## tetragonal Mg2GeSe4 [I-42m]
r2SCAN+rVV10 results
isochoric specific heat at 298 K: 0.370 J/(g K)

## trigonal CsMo3Br3Cl4 [P-31c]
r2SCAN+U+rVV10 results
magnetic moment: 0.00 μB/atom

## orthorhombic EuPdCd [Pnma], (001) surface, Eu termination above Pd
r2SCAN results
moment within spheres of topmost atoms (Eu): 6.90 μB

## hexagonal Nb4ZnInC2 [P-6m2]
r2SCAN results
plasma frequency: 3.34 eV
rms Fermi velocity: 4.02 ×10⁵ m/s
resistivity times mean free path: 19.0 ×10⁻¹⁶ Ω m²
lowest plasma frequency: 2.79 eV
highest plasma frequency: 3.59 eV
resistivity times mean free path along best axis: 16.4 ×10⁻¹⁶ Ω m²

## BeCd2Zn2Te5 [R3m]
r2SCAN results
volume: 30.0 Å³/atom

## LiCl [P63mc]
r2SCAN+rVV10 results
volume: 20.1 Å³/atom
experiment: LiCl (Fm-3m): volume = 17.00 Å³/atom (diffraction)

## ThGe2 [Cmmm]
r2SCAN results
mean Bader charge (Th): 1.70 e
mean Bader charge (Ge): -0.85 e

## gamma0-lithium zinc silicate
r2SCAN results
formation energy: -2.49 eV/atom

## orthorhombic Zr4SnB2N2 [Pmmn], (001) surface
r2SCAN results
surface energy: 0.28 J/m2

## tetragonal Mn4Zn5Ga [P4/m]
r2SCAN results
density: 7.23 g/cm³
cohesive energy: 2.40 eV/atom
states at Fermi level: 0.261 per eV per atom

## Mo2AlGe3 [C2]
r2SCAN results
formation energy: -0.16 eV/atom

## MgCo2V2O8 [Pm]
r2SCAN+U results
nearest neighbours (V–O): 1.65 Å
nearest neighbours (Mg–O): 1.94 Å
nearest neighbours (Co–O): 2.02 Å